Computed values

formula & symmetry & system & functional & remark & result & lab value \\
\hline
BFCl$_2$ & Cmcm & under 1.5 GPa & rSCAN & - & calculated band gap 5.75 eV & - \\
Ba$_7$Ta$_8$O$_{24}$ & Pm-3m & (210) surface plane & r2SCAN meta-GGA & - & surface energy 1.40 J/m² & - \\
Nb$_3$N$_2$ & R-3c & - & r2SCAN meta-GGA & - & field gradient Vzz (Nb) 4.91 ×10²¹ V/m²; field gradient's asymmetry (Nb) 0.54; quadrupole coupling size (Nb) 38.0 MHz; highest NQR line (Nb) 6.18 MHz; field gradient Vzz (N) -0.14 ×10²¹ V/m²; field gradient's asymmetry (N) 0.00 & - \\
anatase-type tin dioxide & - & - & HSE06+BSE & - & refractive index at 589 nm with excitons 2.023 & SnO2 (rutile, P42/mnm): refractive index = 2.006 \\
InHSe & P-1 & - & rev-vdW-DF2 & - & mean electron effective mass 0.23 electron masses & - \\
a-SiN$_{1.333}$ & - & holes trapped by the film itself, mean value for the sites sampled & HSE06 hybrid DFT & this method failed its lab check in oxides; a learned potential made the glass & effective correlation energy U (charge +1) 0.17 eV & - \\
Sc5Ge3C & P63/mcm & - & r2SCAN meta-GGA & - & field gradient Vzz (Ge) 10.8 ×10²¹ V/m²; field gradient's asymmetry (Ge) 0.50; quadrupole coupling size (Ge) 51.1 MHz; highest NQR line (Ge) 8.35 MHz; field gradient Vzz (C) -0.75 ×10²¹ V/m²; field gradient's asymmetry (C) 0.00 & - \\
HfTaNbWSi$_2$ & Ama2 & - & PBEsol+DMFT & - & largest lasting moment of a d shell in the paramagnet 0.103 μB; largest instantaneous moment of a d shell 1.726 μB; mass enhancement of the quasiparticles 1.028 & - \\
Ba3CaSi8 & R32 & - & r2SCAN meta-GGA & - & net magnetic moment 0.00 μB per atom & - \\
Fr$_2$AgScBr$_2$Cl$_4$ & I4/mmm & - & HSE06 hybrid DFT & - & calculated band gap 4.41 eV & - \\
La3Rh4Si4 & Immm & - & r2SCAN meta-GGA & - & elastic constant (C44) 48.4 GPa; elastic constant (C55) 47.4 GPa; elastic constant (C66) 69.1 GPa & - \\
cubic CsAuCl$_3$ & - & - & r2SCAN+rVV10 & - & volume 26.6 Å³ per atom & CsAuCl3 (Fm-3m): volume = 28.61 Å³/atom (diffraction) \\
NaTi$_2$Ta$_2$N$_5$ & C2/m & - & r2SCAN meta-GGA & - & density 9.04 g/cm³; energy above competing phases 98 meV/atom; cohesive energy 6.41 eV/atom; states at Fermi level 0.28 per eV per atom & - \\
RbNd2CuS4 & Cmcm & - & r2SCAN meta-GGA & - & electron mass (along a) 0.32 m_e; electron mass (along b) 0.91 m_e; electron mass (along c) 2.2 m_e & - \\
Zn$_{0.9375}$Mg$_{0.0625}$Te/AlAs$_{0.1875}$Sb$_{0.8125}$ heterojunction on AlAs$_{0.1875}$Sb$_{0.8125}$(110) & - & - & HSE06 with spin–orbit coupling & - & hole barrier from the first layer into the second -0.365 eV; calculated first layer's gap 2.007 eV; calculated second layer's gap 1.495 eV & - \\
Hg$_3$Cd$_5$As$_4$Br$_4$ & P2/m & - & r2SCAN+rVV10 & - & volume 28.9 Å³ per atom & - \\
Li$_4$Pb$_3$O$_8$ & R-3m & - & r2SCAN with spin–orbit coupling & - & valence spin splitting 0.00 meV; valence spin splitting coefficient α 0.00 eV Å; conduction spin splitting 0.00 meV; conduction spin splitting coefficient α 0.00 eV Å & - \\
Rb$_2$SrP$_2$O$_6$ & C2/m & temperature: 300 K & r2SCAN meta-GGA & - & frequency below which heat is carried (50%) 70 cm-1; frequency below which heat is carried (90%) 516 cm-1 & - \\
CuAl7 & Pmmm & - & DFT (PBEsol) & - & calculated band gap 0.00 eV & - \\
C2HgN2O2 & Cmce & at 4.5 GPa & r2SCAN+D3(BJ) & - & calculated smallest direct gap 3.772 eV & C2HgN2O2 (Cmce) at ambient pressure: optical gap = 4.4 eV (optical measurement) \\
Nb9O21(PO4) & I-4 & Mn on Nb's site, site 8g at 0.11 0.22 -0.01 & r2SCAN with HSE06 band edges & further charges may be stable; By its imaginary polar vibration the perfect crystal would distort at 0 K, and these numbers are for the undistorted form & unpaired electrons (charge +2) 0.00; unpaired electrons (charge -1) 3; unpaired electrons (charge -2) 4 & - \\
chalcopyrite zinc germanium arsenide & I-42d & - & PET-OMAD-S (machine-learned potential) & - & volume 22.4 Å³ per atom & volume = 22.40 Å³/atom (diffraction) \\
Li$_2$BeO$_2$ & Ibam & neutral oxygen vacancy ($\mathrm{V_{O}}$) & r2SCAN meta-GGA & - & change of the net moment by a vacancy 0.00 μB & - \\
aluminum nitride & P4$_2$/mnm & +3% axial strain in the [110] direction & PBEsol+D3(BJ) & - & volume 11.0 Å³ per atom & unstrained AlN (P63mc): volume = 10.43 Å³/atom (diffraction) \\
MnGe$_2$Se$_4$ & R-3m & - & r2SCAN+rVV10 & - & free path beyond which half of the heat is carried at 300 K by the Boltzmann equation in r2SCAN 14.6 nm; share of the heat-carrying phonons' scattering that is by four-phonon collisions at 300 K by the Boltzmann equation in r2SCAN 11.0 % & - \\
Ta$_2$Mo$_4$CrWN$_4$ & I4mm & - & DFT (PBEsol) & - & bulk modulus 313 GPa & - \\
TaNbAu2 & Cmm2 & - & r2SCAN meta-GGA & - & volume 17.6 Å³ per atom & - \\
Zr$_2$Ir$_3$PtSi$_4$ & P-4m2 & - & r2SCAN meta-GGA & - & volume 15.8 Å³ per atom & - \\
InTi$_4$N$_3$ & R-3m & - & r2SCAN meta-GGA & - & net magnetic moment 0.00 μB per atom & - \\
C$_{10}$H$_8$Cl$_2$CuN$_2$ & C2/c & - & HSE06 hybrid DFT & - & calculated least direct gap 3.17 eV & - \\
Na$_3$NdY$_2$S$_6$ & C2/m & - & r2SCAN shifted to the HSE06 gap & - & refractive index at long wavelengths 2.21; electronic permittivity 4.89; refractive index at 589 nm 2.32; birefringence at long wavelengths 0.112; birefringence at 589 nm 0.137; Abbe number 15 & - \\
Ag2Cu & I4/mmm & - & r2SCAN meta-GGA & - & density of states within about 0.2 eV of the Fermi level 0.275 states/eV per atom; mean Fermi velocity 10.94 10⁵ m/s; Drude plasma energy (mean over directions) 8.850 eV; Drude plasma energy (in the basal plane) 8.829 eV; Drude plasma energy (along c) 8.893 eV; resistivity times mean free path, ρλ (mean over directions) 8.330 10⁻¹⁶ Ω m² & - \\